Simulation summary

Calculations on triclinic Br₇MoTc [P1̄, #2] with r²SCAN+rVV10 yield a calculated band gap Eg of 0.64 eV.

With r²SCAN, we obtain for tetragonal Al₂₃U₈ [P4/mmm, #123] (spin polarisation off) a calculated band gap Eg of 0.00 eV.

Calculations on rhombohedral La₂Pd₉Sr [R3̄m, #166] with PBEsol+DMFT yield a maximum long-time d-shell magnetic moment in the paramagnetic phase of 0.017 μB, a largest instantaneous d-shell moment m_inst of 0.695 μB and a quasiparticle mass renormalisation of 1.018.

With r²SCAN, we obtain for orthorhombic BaClO₂Sb [Cmcm, #63] a highest LO frequency of the IR-active modes of 621 cm^-1.

Calculations on RhCuGe2 [Pmc21] with r²SCAN yield an interband contribution to ε2 at 0.5 eV of 57, an interband contribution to ε2 at 0.75 eV of 55, an interband contribution to ε2 at 1 eV of 35, an interband contribution to ε2 at 1.25 eV of 32, an interband contribution to ε2 at 1.5 eV of 27 and an interband contribution to ε2 at 2 eV of 22.

With r²SCAN+U, we obtain for olivine-type CaGeMnO₄ an rms vibrational amplitude of calcium along a single axis at T = 298 K of 0.080 Å, an rms vibrational amplitude of manganese along a single axis at T = 298 K of 0.088 Å, an rms vibrational amplitude of germanium along a single axis at T = 298 K of 0.071 Å and an rms vibrational amplitude of oxygen along a single axis at T = 298 K of 0.087 Å.

Calculations on O substituting for N in Ca3WN3 [P63/m] (1 in 12) with r²SCAN yield a mean density of states in a window of roughly ±0.4 eV centred on EF of 0.464 states/eV per atom.

With r²SCAN, we obtain for La2Ni3Si [Fmmm] a free-carrier plasma energy without interband screening of 2.24 eV, a lowest principal unscreened plasma frequency of 2.13 eV, a lowest plasmon excitation energy of 12.87 eV, a Q_LSP (−ε′/ε″) at 633 nm of 0.47, a solar absorptance of an opaque sample of 38 % and a VLT (10 nm film) of 27 %.

With r²SCAN+U, we obtain for NaMn2FeO6 [C2/m] a V/N of 12.3 Å³/atom.

With r²SCAN+rVV10, we obtain for monoclinic Ba₄I₂N₄W [P2₁, #4] a minimum tungsten–nitrogen bond distance d_min of 1.85 Å, a minimum barium–nitrogen bond distance d_min of 2.64 Å and a minimum barium–iodine bond distance d_min of 3.33 Å.

Calculations on tetragonal AsCu₂O₄ [I4₁/amd, #141] with r²SCAN yield a compression modulus of 83 GPa.

Calculations on quadruple perovskite AgCu₃O₁₂V₄ with r²SCAN yield a real part of the dielectric function at 633 nm of 4.8 and an imaginary permittivity ε″ at 633 nm of 8.7.

Calculations on orthorhombic LaPS [Pnma, #62] with r²SCAN yield a shear elastic modulus of 43.5 GPa, a Young's modulus of 109 GPa, a Poisson's ratio σ of 0.25, a ρ_calc of 4.78 g/cm^3, a K of 73.2 GPa and a Ranganathan–Ostoja-Starzewski anisotropy index of 0.30.

Calculations on triclinic BaF₆SnV [P1, #1] with HSE yield a calculated smallest direct band-gap energy Eg,dir of 3.04 eV and a calculated Eg (with SOC) of 2.98 eV.

Calculations on LaIn2 [Imma] with the RPA on formation and cohesion (on r²SCAN's orbitals) (remark: from fcc In) yield a formation energy E_f at the RPA level of -0.58 eV/atom.

With r²SCAN, we obtain for orthorhombic Cu₂NaNbS₄ [Ama2, #40] a density of states effective mass for electrons of 3.4 m_e, a conduction band effective density of states Nc at 300 K of 1.5e+20 cm⁻³, a CB1–CB2 separation of 0.00 eV, a hole eff. mass of 2.0 m_e, a density of states effective mass of holes of 3.4 m_e and a valence-band effective DOS at 300 K of 1.6e+20 cm⁻³.

Calculations on CsZn2PuBr8 [R-3] with HSE yield a calculated smallest direct band-gap energy Eg,dir of 3.22 eV.

Calculations on monoclinic MoO₂Sn [P2/c, #13] (at a temperature of 600 K) with r²SCAN+U+rVV10 yield a frequency below which phonons contribute 50% of κL in 100 nm grains of 92 cm^-1 and a frequency below which phonons contribute 90% of κL in 100 nm grains of 248 cm^-1.

In experiments on PtTe (R-3m), the band gap is 0 eV (a metal, no gap). With r²SCAN-L, we obtain for hexagonal PtTe [P6₃/mmc, #194] a calculated band gap Eg of 0.00 eV.

Calculations on K2Li2CeSe4 [C2/m] with r²SCAN+rVV10 yield an occupied Se 4p band centre relative to the VBM of -1.18 eV.

Calculations on electrons in As2P [C2/m] with r²SCAN + spin-orbit coupling (remark: The undoped crystal's own electrons and holes change the coefficient by 10 μV/K or more up to 10¹⁸ per cm³ at 900 K, and the second set's often at heavier doping and lower temperature too. Those values hang on the gap, and on giving electrons and holes the same relaxation time. r2SCAN usually makes a gap too narrow. HSE06 gives these bands a gap of 1.47 eV) yield a max. power factor/τ (T = 300 K) of 17 ×10¹⁰ W/(m K² s), a max. power factor/τ (T = 600 K) of 44 ×10¹⁰ W/(m K² s) and a max. power factor/τ (T = 900 K) of 76 ×10¹⁰ W/(m K² s).

With r²SCAN+rVV10 shifted to the HSE06 gap, we obtain for triclinic C₇H₁₅ClN₂O₄ [P1, #1] a zero-frequency electronic refractive index of 1.60, an optical permittivity ε_opt of 2.57, a refractive index at 589 nm of 1.62, an optical birefringence (λ → ∞) of 0.007, a birefringence Δn at 589 nm of 0.007 and a νd of 76.

Calculations on monoclinic Cl₈Na₂Ti₃ [C2/m, #12] with r²SCAN+U yield an rms vibrational amplitude of sodium along a single axis at T = 0 K of 0.077 Å, an rms vibrational amplitude of titanium along a single axis at T = 0 K of 0.051 Å and an rms vibrational amplitude of chlorine along a single axis at T = 0 K of 0.060 Å.

Calculations on hexagonal zirconium(II) oxide with r²SCAN yield a ΔEf of -2.90 eV/atom.

Calculations on rhombohedral barium hexafluoridorhodate(IV) (BaRhF₆) [R3̄m, #166] with r²SCAN yield a hydrostatic pressure coefficient of the energy gap of -11.2 meV/GPa, a calculated band gap volume deformation potential of 0.64 eV, a calculated slope of the minimum direct gap vs. ln(V/V0) of 0.64 eV, a d ln M/d ln V of 0.07 and a K of 57.3 GPa.

With r²SCAN+rVV10, we obtain for orthorhombic InK₃P₂ [Ibam, #72] an effective mass of electrons along the crystallographic a axis of 0.19 m_e, an effective electron mass in the c direction of 0.21 m_e and an electron effective mass along b of 0.22 m_e.

Calculations on tetragonal AsLaRu₂Si [I4mm, #107] with GGA-PBEsol yield a ΔEf of -0.88 eV/atom.

Calculations on rhombohedral Al₁₇La₂ [R3̄m, #166] with r²SCAN yield a mean Bader atomic volume of lanthanum of 23.1 Å3 and a mean Bader atomic volume of aluminum of 17.8 Å3.

With r²SCAN, we obtain for tetragonal BiPt₂Y₅ [I4/mcm, #140] a ΔEf of -1.02 eV/atom.

With r²SCAN+rVV10, we obtain for non-crystalline ZnO–In₂O₃ (88.3 mol% ZnO, 11.7 mol% In₂O₃) (remark: a learned potential made the glass) an electronic dielectric constant of 4.48 and an εs of 14.2.

Calculations on a fluorine dopant on an oxygen site (FO) in rhombohedral CaO₆Sc₂Ti [R3, #146] (Wyckoff position 9b at (0.08, 0.71, 0.28)) with HSE (remark: further charges may be stable) yield a charge-state transition level (0/1+) referenced to the VBM of 4.15 eV and a donor ionization energy (0/1+) of 1.05 eV.

With N12, we obtain for rhombohedral N₈Ti₃Y₅ [R3̄m, #166] (+1.6% [11̄00] uniaxial strain) a V/N of 12.2 Å³/atom.